First-principles data

Q: What does DFT (PBEsol) give for O3-NaCoO2 (R-3m) (-1% biaxial strain in the (0001) plane)?
A: The lowest zone-center optical phonon frequency (negative if imaginary) is 199.2 cm-1, the lattice thermal conductivity (κ_xx + κ_yy + κ_zz)/3 at 300 K is 38.39 W m-1 K-1, the in-plane (⊥ c) lattice thermal conductivity at 300 K is 50.65 W m-1 K-1, the lattice thermal conductivity in the c direction at 300 K is 13.87 W m-1 K-1 and the average κ_L at 300 K (isotopically pure) is 38.41 W m-1 K-1.
Measurements on unstrained NaCoO2 (R-3m) find a thermal conductivity of 37 W/(m K) (in the basal plane, 300 K).

Task: estimate the MACE-MPA-0 (machine-learned potential) result for magnesium mercury oxide (Mg3HgO4) (Pmm2).
Answer: lowest zone-center optical phonon frequency (negative if imaginary) 29.24 cm-1